{"compound": "La3AuGeSe7", "space_group": "P63", "method": "r2SCAN+rVV10", "hull distance [meV per atom]": 0.0, "atomisation energy per atom [eV per atom]": 4.91, "volumetric mass density [g/cm^3]": 6.62, "ΔH_f (incl. SOC) [eV per atom]": -1.620}
{"compound": "monoclinic Na2BaPuCl8", "space_group": "P2/m", "method": "r2SCAN+rVV10", "hull distance [meV per atom]": 60, "atomisation energy per atom [eV per atom]": 3.87, "volumetric mass density [g/cm^3]": 3.69, "ΔH_f (incl. SOC) [eV per atom]": -2.317}
{"compound": "monoclinic Bi3ScMo2O12", "space_group": "C2/c", "method": "r²SCAN", "hull distance [meV per atom]": 0.0, "atomisation energy per atom [eV per atom]": 5.22, "volumetric mass density [g/cm^3]": 6.89, "ΔH_f (incl. SOC) [eV per atom]": -2.011}
{"compound": "cubic Li6ZnBr8", "space_group": "Fm-3m", "method": "r²SCAN", "hull distance [meV per atom]": 18, "atomisation energy per atom [eV per atom]": 3.02, "volumetric mass density [g/cm^3]": 3.79}
{"compound": "trigonal FrPdAtO6", "space_group": "P312", "method": "r²SCAN", "hull distance [meV per atom]": 94, "volumetric mass density [g/cm^3]": 6.18, "ΔH_f (incl. SOC) [eV per atom]": -0.501}
{"compound": "orthorhombic Hg4As2O7", "space_group": "Pnma", "method": "r²SCAN", "hull distance [meV per atom]": 9, "atomisation energy per atom [eV per atom]": 3.02, "volumetric mass density [g/cm^3]": 7.83, "ΔH_f (incl. SOC) [eV per atom]": -0.897}
{"compound": "Cs2PdTeO6", "space_group": "P-3m1", "method": "r²SCAN", "hull distance [meV per atom]": 0.0, "atomisation energy per atom [eV per atom]": 3.72, "volumetric mass density [g/cm^3]": 5.14, "ΔH_f (incl. SOC) [eV per atom]": -1.236}
{"compound": "maximum microcline (KAlSi3O8)", "method": "r²SCAN", "hull distance [meV per atom]": 0.0, "atomisation energy per atom [eV per atom]": 6.21, "volumetric mass density [g/cm^3]": 2.54, "expt.": "cohesive energy 5.8108 eV per atom (microcline, atomization enthalpy at 298 K, thermochemical enthalpies), density 2.56 g/cm³ (amazonite (feldspar))"}
{"compound": "tetragonal CaCd4F10", "space_group": "I4/mmm", "method": "r²SCAN", "hull distance [meV per atom]": 1, "atomisation energy per atom [eV per atom]": 3.85, "volumetric mass density [g/cm^3]": 5.74}
{"compound": "K2HfBr2Cl4", "space_group": "C2/m", "method": "r2SCAN+rVV10", "hull distance [meV per atom]": 6, "atomisation energy per atom [eV per atom]": 4.01, "volumetric mass density [g/cm^3]": 3.58, "ΔH_f (incl. SOC) [eV per atom]": -2.150}
{"compound": "orthorhombic Cs2RbRhO2", "space_group": "Pnnm", "method": "r2SCAN+rVV10", "hull distance [meV per atom]": 52, "atomisation energy per atom [eV per atom]": 3.36, "volumetric mass density [g/cm^3]": 4.99}
{"compound": "C28H24N6NiO4S4", "space_group": "P-1", "method": "r2SCAN+rVV10", "hull distance [meV per atom]": 255, "atomisation energy per atom [eV per atom]": 5.01, "volumetric mass density [g/cm^3]": 1.61}
{"compound": "rhombohedral K2LiSbI6", "space_group": "R3", "method": "r2SCAN+rVV10", "hull distance [meV per atom]": 41, "atomisation energy per atom [eV per atom]": 2.56, "volumetric mass density [g/cm^3]": 4.06, "ΔH_f (incl. SOC) [eV per atom]": -1.051}
{"compound": "CuC8H16S4I", "space_group": "I4", "method": "r2SCAN+rVV10", "hull distance [meV per atom]": 68, "atomisation energy per atom [eV per atom]": 4.02, "volumetric mass density [g/cm^3]": 2.24, "ΔH_f (incl. SOC) [eV per atom]": -0.124}
{"compound": "tetragonal Ac3O4At", "space_group": "P4/mmm", "method": "r²SCAN", "hull distance [meV per atom]": 0.0, "volumetric mass density [g/cm^3]": 8.36, "ΔH_f (incl. SOC) [eV per atom]": -3.334}
{"compound": "PtF4", "space_group": "P212121", "method": "r²SCAN", "hull distance [meV per atom]": 49, "atomisation energy per atom [eV per atom]": 3.23, "volumetric mass density [g/cm^3]": 7.20, "ΔH_f (incl. SOC) [eV per atom]": -1.422, "expt.": "PtF4 (Fdd2): density 7.08 g/cm³, formation enthalpy -681.2 kJ/mol (at 298 K, by solution calorimetry)"}